DFT results

* RhPt2Ag in R-3m: DFT-r2SCAN magnitude of m_s(Rh) with SOC 0.43 μB, magnitude of m_s(Pt) with SOC 0.11 μB, net spin magnetic moment including spin–orbit interaction 0.63 μB per formula unit
* Ra2CuO3 in Immm: DFT-HSE06 largest sphere-integrated Cu moment magnitude 0.60 μB
* Au2B in Pnnm, cell parameters taken from Pt2B: DFT-PBEsol nearest-neighbor distance averaged over all atoms 2.127 Å, average of the 3 shortest interatomic distances from the Au site 2.158 Å
* cubic Nb3Sn(100) on orthorhombic La3TaO7(100): r2SCAN+rVV10 minimum interfacial distance 2.01 Å
* Ti2Ir3In2 in R-3m: DFT-r2SCAN ω_p 3.61 eV, Fermi-surface rms average of v_F 4.84 ×10⁵ m/s, ρ·λ 19.8 ×10⁻¹⁶ Ω m², minimum plasma frequency 3.43 eV, ω_p,max 3.94 eV, ρ × λ (best axis) 17.4 ×10⁻¹⁶ Ω m²
* YbIn3 in Pm-3m, (111) surface, 10.5 Å film: DFT-PBEsol (remark: doubtful) density of states within about 0.2 eV of the Fermi energy 1.319 states/eV per atom
* Y3Cu3Sb4 in I-43d, Cu_i defect: DD-RSH-CAM (+/0) donor level above the valence band 0.42 eV, (+/0) donor level below the conduction band 0.00 eV
* Ta5NbC4 in C2/m: DFT-r2SCAN occupation n_5d per Ta atom 3.8, occupied Ta 5d band centre relative to E_F -3.36 eV, occupation n_4d per Nb atom 3.9, occupation n_2p per C atom 3.3, occupied C 2p band centre relative to E_F -4.90 eV
* Y4IrZn3 in P4/mmm: DFT-r2SCAN theoretical energy gap 0.00 eV
* CaSn2S4 in Pnma: r2SCAN+rVV10 (remark: has imaginary modes; without LO-TO splitting) highest phonon wavenumber at q = 0 (without LO–TO splitting) 371 cm⁻¹
* C12H16CdK2N12O16 in C2/m: r2SCAN+rVV10 elastic constant C46 5.6 GPa
* MgCuSn in P6_3mc: DFT-r2SCAN real permittivity ε′ at 633 nm 2.8, absorptive part ε_2 of the complex permittivity for 633 nm light 15
* Sr7Ge3N2 in Cmmm: DFT-r2SCAN unscreened plasma energy of the conduction electrons 1.66 eV, smallest principal Drude plasma energy ħω_p 0.54 eV, lowest plasmon energy 7.09 eV, solar absorptance α_s (opaque) 64 %, daylight transmission at 10 nm thickness 40 %, bandwidth of hyperbolic dispersion 0.16 eV
* K4CrPu3S8 in R-3m: DFT-HSE06 theoretical energy gap 1.45 eV
* alpha-germanium telluride, gap: own, wavelength: 248, period: 100, width: 30, height: 150: Meep, on r2SCAN+D4 WGP ER (λ = 248 nm) 18.7 dB, wire-grid polarizer transmittance at 248 nm 46 %
* Ba2CuGe2O7 in P-421m, (110) surface, ending in Ba over 2 O, from the bulk band edges: DFT-r2SCAN valence band maximum below the vacuum level 4.04 eV
* cubic BP(110) on cubic FeSi(110): r2SCAN+rVV10 work of interfacial separation 2.92 J/m², minimum interfacial distance 1.96 Å, interface dipole barrier -0.14 eV
* WAlGe in F222: DFT-r2SCAN lightness in the CIE L*a*b* color space 76, CIE 1976 a* coordinate 0.00, CIELAB b* 3, CIELAB chroma 3
* La2GaSn2Ge in P-6m2: PET-OMat-S (machine-learned potential) lowest ω_opt(Γ) (< 0 if imaginary) -45.10 cm⁻¹
* W2RuNi in P4/mmm: WC density of states within about 0.2 eV of the Fermi energy 0.558 states/eV per atom, mean Fermi speed 4.900 10⁵ m/s
* LaCuSi in P6_3/mmc: DFT-HSE06 theoretical energy gap 0.00 eV
* skutterudite Sn3Ir2Se3: DFT-r2SCAN energy above the ground-state hull 0.0 meV per atom, cohesive energy (E_coh) 4.48 eV per atom, crystallographic density D_x 8.85 g/cm³, formation energy E_f calculated with spin–orbit coupling (SOC) -0.518 eV per atom; vs expt.: density 9.054 g/cm³ (rhombohedral, calculated from X-ray cell)
* MgZnS2 in R3m: DFT-r2SCAN in-plane electron effective mass m*_ab 0.21 m_e, electron effective mass m_e* along the c direction 0.29 m_e
* CmOAt in P4/nmm: r2SCAN+rVV10 theoretical energy gap 2.99 eV
* Mg3WO6 in R-3, p-type conduction: HSE06 with spin–orbit coupling (remark: The holes are so heavy that they may hop rather than move in bands, which the calculation assumes) absolute Seebeck coefficient S(T = 600 K) at doping level N = 1e+18 cm⁻³ 814 μV/K, absolute Seebeck coefficient S(T = 600 K) at doping level N = 1e+19 cm⁻³ 615 μV/K, absolute Seebeck coefficient S(T = 600 K) at doping level N = 1e+20 cm⁻³ 416 μV/K, absolute Seebeck coefficient S(T = 600 K) at doping level N = 1e+21 cm⁻³ 214 μV/K
* Sr2CrSbO6 in C2/m, spins parallel: DFT-PBEsol a-axis lattice constant 9.620 Å, unit-cell edge length b 5.546 Å, unit cell dimension c 5.610 Å, crystallographic density D_x 6.073 g/cm³, nearest-neighbor distance averaged over all atoms 2.084 Å; vs expt.: Sr2CrSbO6 (C2/m): b = 5.578 Å (295 K, X-ray and neutron powder diffraction, on the paper's own axes)
* Pt2B in P6_3/mmc, biaxially strained by +2.25% in the (0001) plane, cell otherwise fixed: DFT-r2SCAN density of states within about 0.2 eV of the Fermi energy 0.529 states/eV per atom, energy difference ΔE with respect to the unstrained lattice 18.17 meV per atom, average in-plane stress (tensile positive) 9.599 GPa
* C9H13N3O in P-1: r2SCAN+rVV10 hole mass along an axis tilted 29° from [1−10] 18 m_e, m_h at 36° to the (100) plane normal 31 m_e
* Tm3Ni6Al2 in Im-3m: DFT-r2SCAN optical absorption per unit volume of a small spherical particle in water between 400 and 700 nm 18 μm²/μm³, optical absorption per unit volume of a small spherical particle in water between 700 and 1350 nm 4.9 μm²/μm³
* LaRhGeN in P4/nmm: DFT-r2SCAN minimum Ge–N interatomic distance 1.90 Å, minimum La–N interatomic distance 2.36 Å, minimum Rh–Ge interatomic distance 2.41 Å
* Mo2IrPd in Pmm2: DFT-r2SCAN electric field gradient V_zz at Pd 3.57 ×10²¹ V/m², absolute value of the nuclear quadrupole coupling constant of palladium 57.0 MHz, position of the highest-frequency peak in the palladium NQR spectrum 17.1 MHz
* L21 TaNi2Al, +0.5% (001) biaxial strain: EAM (force field) lowest ω_opt(Γ) (< 0 if imaginary) 180.2 cm⁻¹